Simulation summary

formula; space group; case; method; remark; result; observed
BaHgO2; R-3m; -1% biaxial strain in the (0001) plane; PBEsol; -; mean atomic volume 23.1 Å^3/atom; unstrained BaHgO2 (P6322): volume = 20.59 Å³/atom (diffraction)
RhTeCl; P2/m; -; r²SCAN+rVV10; -; formation energy -0.44 eV/atom; -
SrMo2N2; R-3m, no. 166; element: Mo; a learned potential, harmonic, on a structure that the potential relaxed and DFT didn't; -; "wavenumber of the lowest-lying q = 0 optical phonon computed with an ML potential (negative for an unstable mode) 63 cm⁻¹; MLIP highest zone-center phonon frequency without the non-analytical correction 574 cm⁻¹; lowest cell-doubling zone-boundary phonon frequency (MLIP, imaginary modes shown as negative) 24 cm⁻¹; imaginary soft-mode frequency from an ML potential (most negative value, 0 if none) 0 cm⁻¹; MLIP maximum phonon frequency 574 cm⁻¹; mean phonon frequency ⟨ω⟩ (MLIP) 290 cm⁻¹"; -
BiSbSeTe2; -; nanosheet; r2SCAN; -; conduction-band effective mass 0.11 mₑ; -
TlPbTe2Cl2; P21/m, no. 11; -; r²SCAN+rVV10; -; mean atomic volume 29.7 Å^3/atom; -
LaNi5Sb3; P4/mmm, no. 123; -; r2SCAN; -; formation energy -0.39 eV/atom; -
Ba3BiN; P63/mmc; -; r²SCAN+rVV10; without LO-TO splitting; ω_max(Γ) 447 cm⁻¹; -
AlB2-type VB2; -; +1.5% uniaxial strain along [11-20]; PET-OMAD-S (machine-learned potential); without LO-TO splitting; ω_max(Γ) 921 cm⁻¹; -